Simulation summary

Crystal; Space group; Case; Theory; Remark; Result; lab value
PuRhHg; Cmcm; -; DFT-r2SCAN; -; "bandwidth of hyperbolic dispersion 0.00 eV; average interband contribution to Im(ε) in the 800–2500 nm range 51"; -
SrCdAsH; P63mc; -; DFT-r2SCAN; -; "energy above the hull (EAH) 0.0 meV per atom; crystal binding energy relative to isolated atoms 2.79 eV atom⁻¹; calculated density 5.16 g/cm³"; -
rubidium perchlorate; F-43m; -; a learned potential, on a structure that the potential relaxed and DFT didn't; -; "MLIP-relaxed volume (no DFT relaxation) 19.98 Å3/atom; E_f (MLIP energy and geometry, not DFT-relaxed) -0.669 eV atom⁻¹; MLP-predicted formation energy with respect to competing phases for a structure relaxed by the MLP only, without DFT 120 meV per atom"; "RbClO4 (Pnma): volume = 16.82 Å³/atom (diffraction); RbClO4 (orthorhombic, Pnma): formation enthalpy = -434.6 kJ/mol (298 K)"
Sn2SeS; P21/m; -; r²SCAN+rVV10; -; "single-crystal elastic constant C44 21.8 GPa; single-crystal elastic constant C55 22.4 GPa; single-crystal elastic constant C66 36.8 GPa; single-crystal elastic constant C15 1.6 GPa; single-crystal elastic constant C25 0.7 GPa; single-crystal elastic constant C35 0.8 GPa"; -
TaNb2B2(111) slab; P4/mbm; -; DFT-r2SCAN; -; surface energy 3.3 J/m²; -
GeTaF7; P21; -; DFT-r2SCAN; -; "powder SHG coefficient 0.92 pm/V; maximum SHG coefficient d for parallel pump and harmonic polarizations 2.12 pm/V; Miller's ratio 0.163 pm/V"; -
Hg2CdZnS4; I-42m; self-trapped electron polaron; DFT-r2SCAN; no self-trapped carrier was found; EST 0.00 eV; -
tetragonal SrS2(100)/monoclinic YTaO4(11-1) interface; -; -; r²SCAN+rVV10; -; "work of separation 1.22 J/m²; shortest interfacial contact distance 2.41 angstrom; potential step due to the interface dipole 0.133 eV"; -
Cs2ReO2S2; C2/c; -; r²SCAN+rVV10; -; net magnetic moment μ 0.0 μ_B/atom; -
YInSi; Cmcm; -; DFT-r2SCAN; -; density of states at the Fermi level 0.45 per eV per atom; -
FeCoPd4Ni5; Cm; ε_biax = +1.5% in the (001) plane; BEEF-vdW; -; net magnetic moment μ 0.8 μ_B/atom; -
Sc6TeSe2S3; C2/m; -; DFT-r2SCAN; -; "colour parameter L* 71; color coordinate a* 1; b* (CIELAB color) 31; CIELAB chroma C* 31"; -
Ag2InAlTe4; I-4; -; HSE06+SOC; -; electrical conductivity per relaxation time σ/τ of the undoped material at 900 K 0.0011 ×10¹⁸ per Ω m s; -
CsAuHgTe2; Cmme; -; DFT-PBEsol; -; me* 0.38 m_0; -
Mn2O(PO4); Pnma; -; r²SCAN+U; -; "3d orbital population per Mn atom (occupied states) 5.0; centroid of the occupied Mn 3d PDOS (E_VBM = 0) -3.35 eV; 3p orbital population per P atom (occupied states) 1.0; centroid of the occupied P 3p PDOS (E_VBM = 0) -6.69 eV; 2p orbital population per O atom (occupied states) 5.1; centroid of the occupied O 2p PDOS (E_VBM = 0) -4.35 eV"; -
Mn2VAl; P4/mmm; -; DFT-r2SCAN; -; "colour parameter L* 74; color coordinate a* -1; b* (CIELAB color) -5; CIELAB chroma C* 5"; -
BaHoFe2O5; Pmma; -; r²SCAN+U; -; "dNN(Fe–O) 1.89 angstrom; dNN(Ho–O) 2.38 angstrom; dNN(Ba–O) 2.78 angstrom"; -
CuZr2S4; Fd-3m; -; DFT-r2SCAN; -; "average self-force constant of Cu 75 N/m; average self-force constant of Zr 144 N/m; average self-force constant of S 141 N/m"; -
Mn2ZrWO8; Cmmm; -; r²SCAN+U; -; "electron mass parallel to the a-axis 0.50 m_0; electron effective mass me* along the c direction 3.2 m_0; electron effective mass along the b axis 24 m_0"; -
Ba3LaS4; Cmmm; -; r²SCAN+rVV10; -; "interband ε2 at 0.5 eV 0.26; interband ε2 at 0.75 eV 1.3; interband ε2 at 1 eV 0.40; interband ε2 at 1.25 eV 0.30; interband ε2 at 1.5 eV 0.73; interband ε2 at 2 eV 0.38"; -
La6SnS5; C2/m; -; r²SCAN+rVV10; -; "dNN(La–S) 2.90 angstrom; dNN(La–Sn) 3.10 angstrom"; -
niobium gallium carbide; R-3m; substitutional In on the Ga site (In_Ga), 1 out of 7; DFT-r2SCAN; -; near-Fermi-level density of states (DOS, window half-width ≈ 0.4 eV) 0.462 states/eV per atom; -
BeNa2SiSe4; I-4; -; DFT-r2SCAN; -; hole eff. mass (directional harmonic avg.) 0.550 m_0; -
IrPdAs; P4/nmm; -; DFT-HSE06; -; calculated band gap in the presence of spin-orbit coupling 0.00 eV; -
paraguanajuatite (bismuth triselenide); -; -; BLYP; "it relaxed far from the starting structure; from a calculation that gave no moduli"; "elastic tensor component C11 41.0 GPa; elastic tensor component C12 9.6 GPa; elastic tensor component C13 -0.2 GPa; elastic tensor component C33 -0.3 GPa; elastic tensor component C44 0.2 GPa; elastic tensor component C66 15.7 GPa"; -
Sr3Cu2Ge4; C2/m; -; DFT-r2SCAN; -; "single-crystal elastic constant C44 41.8 GPa; single-crystal elastic constant C55 45.0 GPa; single-crystal elastic constant C66 38.9 GPa; single-crystal elastic constant C15 -7.1 GPa; single-crystal elastic constant C25 -10.1 GPa; single-crystal elastic constant C35 -14.1 GPa"; -
Nd2MgIrO6; P21/c; -; DFT-r2SCAN; -; "average self-force constant of Nd 192 N/m; average self-force constant of Mg 183 N/m; average self-force constant of Ir 621 N/m; average self-force constant of O 188 N/m"; -
fluoborite (Mg3(BO3)F3); -; -; DFT-r2SCAN; -; calculated E_gap 6.4 eV; -
antiperovskite Ti3InN(100)/tetragonal HgCdTe2(001) [zincblende (100)] interface; -; -; r²SCAN+rVV10; -; "shortest interfacial contact distance 2.67 angstrom; potential step due to the interface dipole -0.70 eV"; -
Ga4NP2As; Cm; -; MACE-MPA-0 (machine-learned potential); without LO-TO splitting; ω_max(Γ) 426 cm^-1; -
Rb3Ce2HoS6; C2/m; -; DFT-HSE06; 4f levels left out; calculated E_gap 2.9 eV; -
La2Pd21Si6; Fm-3m; -; DFT-r2SCAN; -; "mean atoms-in-molecules (AIM) charge on La 1.62 e; mean atoms-in-molecules (AIM) charge on Pd -0.42 e; mean atoms-in-molecules (AIM) charge on Si 0.94 e"; -